DFT results

Formula; Symmetry; Case; Method; Calculated VBM–CBM gap [eV]; expt.
monoclinic Pb₂Pd(SeO₃)₂Cl₂; P2₁/c; -; DFT-r2SCAN; 1.85; band gap 1.96 eV (powder, diffuse reflectance absorption edge)
t-lanthanum vanadate; -; +2% uniaxial strain along [100]; DFT-HSE06; 4.55; unstrained LaVO4 (monoclinic monazite, P21/c): band gap 3.5 eV (powder)
Na₄Ga₃Ge₃O₁₂(BH₄) sodalite; -; -; DFT-HSE06; 5.57; -
Sn3Se7; P1; -; r2SCAN+rVV10; 0.35; -
orthorhombic Bi₂CuTiS₅; Cmc2₁; -; DFT-HSE06; 0.00; -
double perovskite Ba₂MgTeO₆; -; -; DFT (LDA); 1.95; -
anti-K2NiF4-type Ca₄Bi₂O; -; -; DFT-HSE06; 1.46; -
orthorhombic LiNb₂O₅; Cmcm; -; DFT-HSE06; 0.00; -
rhombohedral K₂RhOs₃O₁₂; R3̄m; -; DFT-HSE06; 0.07; -
triclinic Li₄FeVTe₂O₁₂; P1; -; DFT-HSE06; 2.73; -
hexagonal RbSc₂TlSe₄; P6̄m2; on the lattice of RbY2TlSe4; rMS-RPBEl; 1.67; -
monoclinic K₂UI₂Cl₄; C2/m; -; DFT-HSE06; 2.83; -